Crystal  Symmetry  Case  Method  Remark  Result  experiment
trigonal Ra$_2$SrSe$_3$  P-3m1  Se interstitial  r2SCAN+rVV10 with HSE06 band edges  further charges may be stable  ZPL energy for electron capture by the +2 charge state 2.36 eV; reorganization energy for electron capture by the q = +2 defect 1.17 eV; average phonon energy for electron capture in charge state +2 20 meV; lower-bound estimate of the Huang–Rhys parameter S for electron trapping in charge state +2 57.3; classical ΔE$_b$ for nonradiative electron capture at charge +2 0.30 eV; photoluminescence peak energy for radiative recombination of a conduction-band electron with the defect in charge state +2 1.18 eV  -
tetragonal LuSbO$_4$  I4$_1$/amd  -  r2SCAN  -  G$_{Hill}$ 51.14 GPa; modulus of elasticity (Hill average) 137.1 GPa; elastic tensor component C$_{11}$ 240.3 GPa; elastic tensor component C$_{12}$ 63.02 GPa; elastic tensor component C$_{13}$ 98.98 GPa; elastic tensor component C$_{33}$ 310.0 GPa  -
HoH2  Fm-3m  neutral H vacancy, H-rich  r2SCAN  -  formation energy before relaxation 1.59 eV  -
orthorhombic BePbPAs  I2$_1$2$_1$2$_1$  -  PET-OMAD-S (machine-learned potential)  -  incompressibility 63 GPa  -
Cmc21 SrBi2Ta2O9(100) on P-43m Cu3NbS4(100)  -  -  r2SCAN+rVV10  -  shortest film–substrate distance 2.02 Å  -
triclinic SrSb$_2$F$_{12}$  P-1  n-type carriers  r2SCAN + SOC  -  (S²σ/τ)_max at room temperature 3.5 ×10¹⁰ W/(m K² s); (S²σ/τ)_max at T = 600 K 9.6 ×10¹⁰ W/(m K² s); (S²σ/τ)_max at T = 900 K 16 ×10¹⁰ W/(m K² s)  -
Fe2P  P-62m  -  optB88-vdW  -  ΔE$_f$ -0.41 eV per atom  formation enthalpy -38.3 kcal/mol (298 K)
murchisite (Cr$_5$S$_6$)  -  -  r2SCAN  -  net spin moment 0.31 Bohr magnetons per atom  saturation moment per atom 0.05 μB (ordered NiAs type, maximum value, in ferrimagnetic state above 158 K)
LuRu2Si2  I4/mmm  -  r2SCAN  -  unscreened free-electron (Drude) plasma energy 4.68 eV; lowest unscreened intraband plasma energy over electric-field directions 4.32 eV; lowest bulk plasmon energy 18.46 eV; solar energy absorption of an opaque layer 47 %; visible light transmittance of a 10 nm film 31 %; width of the hyperbolic region 0.00 eV  -
monoclinic Hf$_3$TeBr$_7$  Cm  -  r2SCAN+rVV10  -  effective mass of holes in the b direction 4.4 m_e; effective mass of holes at 5° to the a-axis 26 m_e  -
PbAs2S4  R-3m  -  LDA  -  V/N 20.9 Å3/atom  PbAs2S4 (Pnma): volume 23.16 Å³/atom (diffraction)
orthorhombic RuNb$_2$O$_7$  Pnna  -  r2SCAN+rVV10  -  V/N 11.5 Å3/atom  -
glassy Sn$_{0.65}$Ge$_{0.22}$Zn$_{0.13}$O$_{1.87}$  -  -  r2SCAN+rVV10  a learned potential made the glass  average Z*(Ge) 3.61 e; average Z*(O) -1.99 e; average Z*(Sn) 4.07 e; average Z*(Zn) 2.27 e  -
orthorhombic ordered SiTe$_{0.5}$S$_{0.5}$  Pmc2$_1$  -  r2SCAN+D4  -  energy barrier for interlayer sliding 34.10 meV/Å²; interlayer sliding barrier (at the harder gap if there are two) 34.10 meV/Å²  -
tetragonal ordered Hg$_{0.5}$Zn$_{0.5}$Te  P-4m2  Zn-site Li  DD-RSH-CAM  -  (−1/0) level relative to the valence band maximum 0.02 eV; (−1/0) level's depth below the conduction band minimum 1.24 eV  -
RbPbBi  P63mc  +1% biaxial strain in the (11-20) plane  PBE0  -  computed smallest direct gap 1.069 eV  -